Calculated properties

With r2SCAN+rVV10, we obtain for monoclinic BaS2 [C2/c] a volume of 29.2 Å³ per atom. In the lab, it shows a volume of 29.04 Å³/atom (diffraction).
With r2SCAN, we obtain for orthorhombic HfLu4O8 [Cmcm] a volume of 15.3 Å³ per atom.